## CoRh2InB (P4/mmm, No. 123)
DFT-r2SCAN results
imaginary part of the interband dielectric function at 0.5 eV: 26
imaginary part of the interband dielectric function at 0.75 eV: 30
imaginary part of the interband dielectric function at 1 eV: 27
imaginary part of the interband dielectric function at 1.25 eV: 27
imaginary part of the interband dielectric function at 1.5 eV: 30
imaginary part of the interband dielectric function at 2 eV: 27

## Hf2NiCu3Al2 (P3m1, No. 156), (11-20) surface, 4.1 Å thick film
DFT-HSE06 results
WF: 4.18 eV

## Y2Zn5Ga3 (P-4m2, No. 115)
DFT-r2SCAN results
average volume per atom: 17.9 Å3/atom

## KLuZnS3 (Cmcm, No. 63)
DFT-HSE06 results
theoretical bandgap energy: 3.73 eV

## TaNbCrMn (P4mm)
DFT-r2SCAN results
Ta magnetic moment: -0.19 μ_B
Nb magnetic moment: -0.24 μ_B
Cr magnetic moment: 0.96 μ_B
Mn magnetic moment: 0.33 μ_B

## Mg3Sn2Te5 (C2/m, No. 12)
PET-OMAD-S (machine-learned potential) results
lowest zone-center optical phonon frequency (negative if imaginary): 43.39 cm-1

## tin(100)/nickel arsenide (10-10) interface, fit 2
r2SCAN+rVV10 results
interfacial work of separation: 1.32 J m-2
minimum distance across the interface d_min: 2.63 Å
work function of the film minus that of the substrate: -1.12 eV

## Er2CoAl3 (P63/mmc)
DFT-r2SCAN results
average Er Bader charge: 1.32 e
average Co Bader charge: -1.64 e
average Al Bader charge: -0.34 e

## Mg3Zn4Se7 (R3m, No. 160)
DFT-HSE06 results
CBM effective mass: 0.16 mₑ

## layered perovskite Sr2Nb2O7 (Cmc2_1, No. 36)
DFT-r2SCAN results
energy above the ground-state hull: 0.0 meV atom⁻¹
E_coh: 6.50 eV atom⁻¹
ρ_calc: 5.15 g cm⁻³
lab value: density 5.1 g/cm³ (X-ray density)

## orthorhombic SrCuO2, ε = -3.6% along [001], all other strain components zero
DFT-HSE06 results
theoretical bandgap energy: 0.00 eV
lab value: unstrained SrCuO2 (Cmcm): band gap 1.42 eV (single crystal, 300 K, polarized absorption)

## In3Ga3SeTe5 (Cm, No. 8)
rVV10 results
remark: doubtful: the gap is so narrow that the bands may be inverted
CBM effective mass: 0.09 mₑ

## ordered Mg0.25Zn0.75S0.5Te0.5 (C2, No. 5), [100] axis strained uniaxially by +0.8%
DFT-HSE06 results
maximum first-shell Te–neighbour separation r_max: 2.767 Å
average Poisson strain: -0.263 %

## ordered AuAlS0.5Se1.5 (C2, No. 5)
PET-OMAD-S (machine-learned potential) results
incompressibility: 39 GPa

## MoO(P2O7) (C2/m)
r2SCAN+rVV10 shifted to the HSE06 gap results
theoretical excess of the optical onset over the energy gap: 0.47 eV
absorption threshold for vertical transitions at α = 10 μm⁻¹: 3.56 eV
absorption coefficient at 589 nm from direct transitions: 0.00 per μm
ideal solar cell efficiency η (thickness L = 0.5 μm, direct absorption): 3.7 %

## SrTiO3 (Imma, No. 74)
B3PW91 results
theoretical bandgap energy: 3.62 eV
lab value: SrTiO3 (perovskite): band gap 3.2 eV (n-type anode, band-gap light photon energy)

## tetragonal molybdenum dioxide (100)/calcium zirconate (001) interface
r2SCAN+rVV10 results
remark: this method failed a lab check: work of separation
interfacial work of separation: 1.24 J m-2

## NiO (P6_3/mmc, No. 194)
DFT-r2SCAN results
average volume per atom: 9.1 Å3/atom
lab value: NiO (Fm-3m): volume 9.11 Å³/atom (diffraction)

## CaSnO3 (Pnma, No. 62)
DFT-HSE06 results
lattice thermal conductivity along the a axis at 300 K from the Boltzmann transport equation with HSE06: 6.34 W m⁻¹ K⁻¹
HSE06 phonon thermal conductivity in the b direction at 300 K from Boltzmann transport theory: 6.92 W m⁻¹ K⁻¹
lattice part of the thermal conductivity parallel to c at 300 K (Boltzmann transport theory, HSE06 hybrid DFT): 6.85 W m⁻¹ K⁻¹
MFP below which phonons contribute 50% of κ_lat at 300 K (HSE06, BTE): 38.5 nm
isotopically pure mean κL at 300 K (HSE06, BTE): 6.77 W m⁻¹ K⁻¹
four-phonon scattering fraction for heat-carrying phonons at 300 K (BTE, HSE06): 12.8 %
lab value: thermal conductivity 0.0302 W/(cm K) (ceramic, 317.9 K, sample density 5.08 g/cm3, water absorption 0.57%, longitudinal heat flow), thermal conductivity 0.0327 W/(cm K) (318.7 K, specimen density 5.08 g/cm3, 0.57% water absorption)

## Rb2CdMnF6 (Fm-3m, No. 225)
r2SCAN+U results
electron density-of-states effective mass: 0.51 mₑ
conduction band effective density of states Nc at 300 K: 9e+18 per cm³
energy of the next same-spin conduction band above the lowest conduction band: 1.58 eV
hole eff. mass: 1.7 mₑ
m*_DOS,h: 3.1 mₑ
effective density of states for holes at T = 300 K: 1.4e+20 per cm³

## K3Dy2HoSe6 (C2/m, No. 12)
r2SCAN+rVV10 results
ΔHf: -2.06 eV atom⁻¹

## BaSr2As2 (P-3m1, No. 164), interstitial hydrogen
r2SCAN+rVV10 with HSE06 band edges results
(+/-) charge transition level above the VBM: 1.01 eV
(+/-) charge transition level below the CBM: 1.01 eV

## Ag6GaSb (P4/mmm, No. 123)
DFT-r2SCAN results
spectral reflectance R(λ) at 450 nm: 63 %
spectral reflectance R(λ) at 550 nm: 59 %
spectral reflectance R(λ) at 633 nm: 67 %
spectral reflectance R(λ) at 650 nm: 69 %

## LaLuZrGa2 (I-4m2, No. 119)
r2SCAN-L results
average volume per atom: 24.8 Å3/atom

## CrNi2Rh3 (Cmmm, No. 65)
r2SCAN+SOC results
spin magnetization μ₀M: 0.08 T

## GdNi5 (P6/mmm, No. 191)
DFT-r2SCAN results
imaginary part of the interband dielectric function at 0.5 eV: 74
imaginary part of the interband dielectric function at 0.75 eV: 47
imaginary part of the interband dielectric function at 1 eV: 43
imaginary part of the interband dielectric function at 1.25 eV: 34
imaginary part of the interband dielectric function at 1.5 eV: 27
imaginary part of the interband dielectric function at 2 eV: 24

## Sn3Ge11 (R3m, No. 160)
AM05 results
theoretical bandgap energy: 0.00 eV

## TiVC (I-42d, No. 122)
r2SCAN, from the optical spectrum results
ħω_p (Drude): 2.85 eV

## Co4Ni4N (I4/mmm, No. 139), [001] axis strained uniaxially by +1.2%
DFT-HSE06 results
remark: doubtful
average volume per atom: 11.1 Å3/atom

## Cu2ZnGeTe4 (I-4)
HSE06+SOC results
undoped conductivity σ divided by scattering time τ at 300 K: 0.0010 ×10¹⁸ per Ω m s
undoped conductivity σ divided by scattering time τ at 600 K: 0.11 ×10¹⁸ per Ω m s
undoped conductivity σ divided by scattering time τ at 900 K: 0.66 ×10¹⁸ per Ω m s

## SrRuTeO6 (P312, No. 149)
DFT-HSE06 results
theoretical bandgap energy: 1.98 eV

## C15H18BrNO4S (P2_1, No. 4)
r2SCAN+rVV10 results
Vzz at the N nucleus: -10.8 ×10²¹ V/m²
nitrogen electric field gradient (EFG) asymmetry parameter: 0.08
modulus of the nitrogen nuclear quadrupole coupling e²Qq/h: 5.31 MHz
N NQR frequency ν_NQR (highest line): 4.09 MHz
Vzz at the S nucleus: -27.8 ×10²¹ V/m²
sulfur electric field gradient (EFG) asymmetry parameter: 0.60